| compound | space group | system | method | remark | result | measured |
|---|---|---|---|---|---|---|
| rock salt YSe | Fm-3m | (111) surface, top layer half a layer of Se, then Y | r2SCAN | - | change in distance of the outermost Se atoms from the slab midplane on relaxation -0.06 angstrom | - |
| K2CeInBr8 | P2/m | - | HSE06 | - | maximum magnitude of the atomic-sphere moment μ(Ce) 0.99 Bohr magnetons | - |
| Li4Ni2OF7 | Cm | - | HSE06 | - | computed band gap 2.97 eV | - |
| LaLu3Pa4O16 | P-4m2 | (111) surface | r2SCAN | - | surface formation energy 1.09 J/m^2 | - |
| BaSn2O3 | C2 | - | r2SCAN | - | maximum Pockels coefficient r_max 4.66 pm/V; largest product of the cubed refractive index and the Pockels coefficient 51.3 pm/V; max. EO figure of merit n³r/ε_r (ε_r parallel to the field) 3.43 pm/V | - |
| Rb3TlCe3Se8 | R-3m | - | r2SCAN+rVV10 | - | average Bader volume of Rb 29.4 Å3; average Bader volume of Tl 23.6 Å3; average Bader volume of Ce 20.5 Å3; average Bader volume of Se 39.3 Å3 | - |
| ZnGa2Te2Se2 | C2 | - | r2SCAN+rVV10 | - | a-axis hole mass m_h,a 0.14 m₀; b-axis hole mass m_h,b 0.76 m₀; hole effective mass m_h* normal to the (001) plane 7.0 m₀ | - |
| TaGa2Al3 | P-4m2 | - | PBEsol | - | softest optical mode frequency at q = 0 (negative if unstable) 94.03 1/cm | - |
| Ba4PdPt3 | Pmm2 | - | r2SCAN | - | CIE L* 72; CIELAB red-green coordinate a* -1; CIELAB b* 0.00; chroma C* 2 | - |
| InGaZnO4 | P2/m | N on O's site next to interstitial F, an ordered alloy | HSE06 | N_O–F_i(+2) can rearrange into a lower defect; N_O–F_i can rearrange into a lower defect; N_O(+5) may not be converged; F_i can rearrange into a lower defect | binding energy of the complex for p-type limit, E_F = E_v (energy cost of separating the pair) -1.64 eV | - |
| Mn2Rh4GaGe | R-3m | - | r2SCAN | - | electronic DOS at the Fermi energy 0.14 per eV per atom | - |
| PdCrO2 | R-3m | - | vdW-DF3-opt2 | - | m_spin(Cr) 2.17 Bohr magnetons | ordered moment 2.2 μB (delafossite, single crystal, for Cr, 2 K, single-crystal neutron diffraction) |
| (NH4)2Cd3(SO4)3(OH)2·2H2O | Cmc21 | - | HSE06 | - | computed smallest direct band-gap energy E_g,dir 5.43 eV; computed electronic band gap E_g with SOC included 5.43 eV | - |
| Ta3Fe | P4/mmm | - | r2SCAN+SOC | - | orbital magnetic moment of iron with spins along c 0.067 Bohr magnetons; m_orb(Fe) for M ∥ a 0.067 Bohr magnetons | - |
| Ga5P3Te2S | Pmm2 | - | r2SCAN | - | Raman shift Δν̃ of the most intense peak 104 1/cm; percentage share of the strongest Raman line in the spectrum's area 38; scattering efficiency per unit path length and solid angle of the strongest Raman peak 5000 ×10⁻⁹ per cm per sr; total Raman scattering efficiency 13000 ×10⁻⁹ per cm per sr; isotropic average of the electronic dielectric tensor 9.14 | - |
| TeSe2 | C2 | - | r2SCAN+SOC | - | spin-splitting energy ΔE (VB) 200 meV; spin splitting of the conduction band 13 meV | - |
| Mg2Ga4Sn | P-1 | - | r2SCAN | - | Ga 4s contribution to N(E_F) in states per eV per Ga atom 0.054; Ga 4p contribution to N(E_F) in states per eV per Ga atom 0.26; Sn 5s contribution to N(E_F) in states per eV per Sn atom 0.074; Sn 5p contribution to N(E_F) in states per eV per Sn atom 0.39 | - |
| Cs7Co4F15 | P21/c | - | HSE06 | - | computed smallest direct band-gap energy E_g,dir 4.96 eV | - |
| CrCoSe2 | P-31m | - | PBEsol+SOC | doubtful | N(E) within ~0.4 eV of E_F 0.705 states/eV per atom; largest local spin magnetic moment μ_spin 3.014 Bohr magnetons; largest magnitude of the atomic orbital moment μ_L 0.095 Bohr magnetons | - |
| delafossite AgRhO2 | R-3m | hole carriers | HSE06+SOC | - | (S²σ/τ)_max at room temperature 29 ×10¹⁰ W/(m K² s); (S²σ/τ)_max at T = 600 K 65 ×10¹⁰ W/(m K² s); (S²σ/τ)_max at T = 900 K 86 ×10¹⁰ W/(m K² s) | - |
| InSnCu4 | F-43m | - | vdW-DF2 | doubtful: it includes the strain energy of another functional's geometry | formation energy per atom 0.23 eV per atom | - |
| Na6CdSi2 | C2/m | - | r2SCAN | - | energy separation ΔE to the next valence band 0.33 eV | - |
| Ba2SiSe4 | P21/m | H_i, in the growth that favours it most | r2SCAN+rVV10 with HSE06 band edges | - | defect formation energy of the +1 charge state for E_F at the valence band edge 0.33 eV; defect formation energy of the -1 charge state for E_F at the valence band edge 3.50 eV | - |
| MgSiAs2(101)/CdSiAs2(101) junction, lattice match 3 | - | - | HSE06 | not checked against measurements | valence-band offset (film minus the substrate) -0.36 eV; conduction-band offset (film minus the substrate) -0.07 eV | - |
| NiSn3(PO4)4 | Pm | - | r2SCAN+U | - | slope of ln(magnetic moment) vs. ln(volume) -0.03; bulk modulus under hydrostatic loading 41.9 GPa | - |
| C30H22Fe2N4O4 | P-1 | - | r2SCAN+rVV10 | - | number of electrons in occupied 2p states per C atom 2.7; occupied C 2p band center relative to the valence band maximum -5.60 eV; number of electrons in occupied 2p states per O atom 4.5; occupied O 2p band center relative to the valence band maximum -6.19 eV | - |
| Y3FeNi | C2/m | (20-1) surface | r2SCAN | - | surface formation energy 0.93 J/m^2 | - |
| TiFePtGa | F-43m | - | r2SCAN | - | optical absorption per unit volume of a small spherical particle in water between 400 and 700 nm 11 μm²/μm³; optical absorption per unit volume of a small spherical particle in water between 700 and 1350 nm 4.7 μm²/μm³ | - |
| BiSb3S6 | P21/m | electrons | HSE06+SOC | - | (S²σ/τ)_max at room temperature 4.2 ×10¹⁰ W/(m K² s); (S²σ/τ)_max at T = 600 K 9.1 ×10¹⁰ W/(m K² s); (S²σ/τ)_max at T = 900 K 14 ×10¹⁰ W/(m K² s) | - |
| GaPS2Se2 | P1 | - | HSE06 | - | computed smallest valence-to-conduction band gap at the same k-point 3.322 eV | - |
| MnFe3Co | Imm2 | (110) surface, 7.9 Å film | r2SCAN | - | net spin moment 2.62 μB per atom | - |
| monoclinic ZrO2 | P21/c | La on Zr's site next to N on O's site | PBE0 | the host may rearrange around La_Zr–N_O(+5); La_Zr–N_O(+5) may not be converged; the host may rearrange around La_Zr–N_O(+4) | trap level E_t − E_v (5+/4+) 1.19 eV | - |